Simulation summary

orthorhombic Li5NBr2 (space group Immm, #71); r²SCAN; vib. free energy (50 K): 54 meV per atom; vib. free energy (100 K): 51 meV per atom; vib. free energy (200 K): 37 meV per atom; vib. free energy (298 K): 15 meV per atom; vib. free energy (600 K): -91 meV per atom; vib. free energy (1000 K): -289 meV per atom
monoclinic niobium oxide dibromide (space group C2, #5), at 300 K; r2SCAN+rVV10; lattice heat conductivity: 7.9 W/(m K); κ_lat without phonon-isotope scattering: 7.9 W/(m K); κ_ph with boundary scattering for 100 nm grains: 6.0 W/(m K); phonon thermal diffusivity: 4.9 mm²/s; volumetric heat capacity at constant volume: 1.62 MJ/(m³ K); C_v-weighted anharmonic phonon linewidth as % of frequency: 1.8
orthorhombic FeNi5Al6 (space group Cmmm, #65); r²SCAN; C11: 325 GPa; C12: 53.6 GPa; C13: 137 GPa; C22: 322 GPa; C23: 138 GPa; C33: 233 GPa
tetragonal Os4Rh5 (space group I4/mmm, #139), on the lattice of Os4Pt5; r2SCAN+rVV10; density of states within about 0.2 eV of the Fermi energy: 0.839 states/eV per atom
tetragonal MgAlGaSnAs4 (space group I-4, #82), at 4 GPa; HSE; volume: 24 Å3/atom
tetragonal Ag2GaBO4 (space group I-4, #82), Si at the Ga position (SiGa); HSE; charge-state transition level (+/0) under the CBM: 0.04 eV
rhombohedral Zn4TeSe3 (space group R3m, #160), N at the Te position (NTe), in the growth that favours it most; r2SCAN+rVV10 with HSE06 band edges; energy of formation for net charge 0 with the electron chemical potential at the VBM: 1.55 eV; energy of formation for net charge -1 with the electron chemical potential at the VBM: 1.63 eV
monoclinic neodymium tantalate (space group P2/c, #13), at 600 K; r²SCAN; lattice heat conductivity: 3.7 W/(m K); κ_lat without phonon-isotope scattering: 3.7 W/(m K); κ_ph with boundary scattering for 100 nm grains: 2.9 W/(m K); phonon thermal diffusivity: 1.3 mm²/s; volumetric heat capacity at constant volume: 2.90 MJ/(m³ K); C_v-weighted anharmonic phonon linewidth as % of frequency: 4.0
Hf-Zr-Zn-O glass (cation ratio Hf:Zr:Zn = 67:25:8); r2SCAN with HSE06's shift (remark: a learned potential made the glass); theoretical optical gap E_opt from Tauc extrapolation: 5.239 eV; index of refraction at 633 nm: 2.108
monoclinic TlLa(CO3)2 (space group C2/c, #15); HSE; theoretical smallest valence-to-conduction band separation at the same k-point: 5.93 eV; bandgap calculated with spin–orbit coupling (SOC): 5.46 eV; theoretical E_g^dir (with SOC): 5.66 eV
monoclinic NaCd4BiAs4 (space group P2/m, #10); r2SCAN+rVV10; magnetic moment per atom: 0.0 Bohr magnetons per atom
rhombohedral chromium(III) telluride (space group R-3, #148); r²SCAN; volume: 26 Å3/atom; vs experiment: Cr2Te3 (P-31c): volume = 24.27 Å³/atom (diffraction)
rhombohedral SbN9 (space group R-3, #148), at 2 GPa; DFT-LDA; volume: 12 Å3/atom
triclinic PdTeIBr (space group P-1, #2); r2SCAN+rVV10; volume: 29 Å3/atom
monoclinic La6BiSb2As3 (space group C2/m, #12); r2SCAN+rVV10; resistivity–mean free path product along the worst axis: 241 ×10⁻¹⁶ Ω m²
KLi2AsO4 (space group I-42m); r²SCAN; per-atom electron population of the occupied O(2p) states: 5.1; oxygen 2p band centre (filled states only, valence band top at zero): -1.57 eV
tetragonal GdPd2Si2 (space group I4/mmm, #139), -4.5% uniaxial strain along [001], other dimensions held; GGA-PBEsol; density of states within about 0.2 eV of the Fermi energy: 0.471 states/eV per atom; spin polarization near E_F: -11.68 %; maximum atom-resolved spin moment: 7.002 μ_B; energy difference ΔE with respect to the unstrained lattice: 26.63 meV per atom; uniaxial stress (tension positive): -11.71 GPa
hexagonal MoAl4C3 (space group P63/mmc, #194); r²SCAN; ΔE_f: -0.1 eV atom⁻¹
Sc4Ag2AuIn (space group R-3m); r²SCAN; volume: 20 Å3/atom
monoclinic SrCa4P8 (space group C2/m, #12), Sr monovacancy (VSr), in the growth that favours it most; r2SCAN with HSE06 band edges; defect formation energy with E_F halfway between the VBM and CBM: 2.14 eV
Au2Zn2F7 (space group C2/m); r²SCAN (remark: doubtful: the average over energy may be far from the value at the Fermi level itself, and can even change the other way); density of states within about 0.4 eV of the Fermi energy: 0.253 states/eV per atom
Ta-Si-Hf-O glass (cation ratio Ta:Si:Hf = 44:37:19); r2SCAN+rVV10 (remark: a learned potential made the glass; this method failed its lab check; its conductivities tend to be low); harmonic (Allen-Feldman) thermal conductivity at 100 K: 0.325 W/(m K); harmonic (Allen-Feldman) thermal conductivity at 150 K: 0.429 W/(m K); harmonic (Allen-Feldman) thermal conductivity at 200 K: 0.503 W/(m K); harmonic (Allen-Feldman) thermal conductivity at 250 K: 0.560 W/(m K); harmonic (Allen-Feldman) thermal conductivity at 400 K: 0.664 W/(m K); harmonic (Allen-Feldman) thermal conductivity at 500 K: 0.702 W/(m K)
MgAl2O4 (space group Cmce); r²SCAN; theoretical bandgap energy: 4.4 eV
rhombohedral dicopper trioxide (space group R-3c, #167); r2SCAN and PBEsol+U; highest polar LO phonon frequency: 529 cm⁻¹
rhombohedral NaScBi2O6 (space group R3, #146); r²SCAN; ΔE_f: -1.9 eV atom⁻¹
tetragonal ScPd5As (space group P4/mmm, #123); HSE; theoretical bandgap energy: 0.0 eV
Na3CeBr6 (space group R3); r2SCAN+U; volume: 32 Å3/atom
orthorhombic lithium metathiogermanate (space group Cmc21, #36); r2SCAN shifted to the HSE06 gap; refractive index n (λ → ∞): 2.12; electronic dielectric constant: 4.50; index of refraction at 589 nm: 2.21; long-wavelength refractive-index anisotropy: 0.052; Δn at 589 nm: 0.071; Abbe's number: 18
LiTl2GdCl6 (space group P-1); r2SCAN+rVV10; avg. Bader vol. (Li): 3.6 Å3; avg. Bader vol. (Tl): 31.6 Å3; avg. Bader vol. (Gd): 15.7 Å3; avg. Bader vol. (Cl): 30.3 Å3
cubic Ni3SnN (space group Pm-3m, #221), -3% biaxial strain in the (111) plane; HSE; min. optical phonon freq. at Γ (imag. as negative): 67.28 cm⁻¹
cubic Tl2PaSbO6 (space group Fm-3m, #225); r²SCAN; volume: 15 Å3/atom
high-temperature clinoenstatite (MgSiO3) (space group C2/c), electrons; HSE06 with spin–orbit coupling; Seebeck coefficient (1e+18 cm⁻³ doping, 600 K): -477 μV K⁻¹; Seebeck coefficient (1e+19 cm⁻³ doping, 600 K): -282 μV K⁻¹; Seebeck coefficient (1e+20 cm⁻³ doping, 600 K): -112 μV K⁻¹